compound & space group & experiment & functional & result \\
\hline
BaCdO$_2$ & No. 152 & - & r2SCAN+rVV10 & net magnetic moment μ 0.00 Bohr magnetons per atom \\
HfOS (hafnium oxysulfide) & No. 198 & - & PET-OMAD-S (machine-learned potential) & polycrystalline P-wave velocity 5.094 km/s; polycrystalline shear wave velocity 2.606 km/s; elastic-constant Debye temperature T$_D$ 353.4 K \\
P2S2F3 & Cm & - & r2SCAN+D4 & net magnetic moment μ 0.00 Bohr magnetons per atom \\
CsPd2Hg3 & P6/mmm & - & r2SCAN+rVV10 & net magnetic moment μ 0.00 Bohr magnetons per atom \\
KCu$_2$F$_7$ & No. 139 & - & r2SCAN & crystal density 4.32 g/cc; E$_{coh}$ 3.30 eV per atom \\
BaSi2 & Pnma & BaSi2 (orthorhombic BaSi2 type, Pnma): density = 3.68 g/cm³ & LAK & crystal density 3.67 g/cc; E$_{hull}$ (compound itself excluded from the hull) 141 meV per atom; electronic DOS g(E$_F$) 0.26 per eV per atom \\
SnClF & Aem2 & SnClF (Pnma): volume = 22.59 Å³/atom (diffraction) & r2SCAN & mean atomic volume 22.4 Å³/atom \\
Hf$_2$MoNbN$_4$ & No. 119 & - & PBE & near-Fermi-level density of states (DOS, window half-width ≈ 0.2 eV) 0.549 states/eV per atom \\
MoCrB$_8$ & No. 10 & - & PBE & crystal density 4.87 g/cc; E$_{hull}$ (compound itself excluded from the hull) 65 meV per atom; E$_{coh}$ 6.27 eV per atom; electronic DOS g(E$_F$) 0.10 per eV per atom \\
(HF)3(NF3) & P1 & - & HSE06+D3 & net magnetic moment μ 0.00 Bohr magnetons per atom \\
La$_2$ScMoO$_6$ & No. 148 & - & r2SCAN & net magnetic moment μ 0.00 Bohr magnetons per atom \\
Cd$_2$TeS & No. 8 & - & PET-OMAD-S (machine-learned potential) & bulk modulus K 48 GPa \\
K$_2$PdBr$_5$ & No. 83 & - & r2SCAN & ΔH$_f$ -1.20 eV per atom \\
Hf$_3$ZrN$_4$ & No. 187 & - & PBEsol & ΔH$_f$ -1.86 eV per atom \\
Sn5Sb4Te3 & P-3m1 & - & r2SCAN+rVV10 & mean atomic volume 29.9 Å³/atom \\
KNbSe$_2$ & No. 194 & - & HSE06 & calculated energy band gap 1.20 eV \\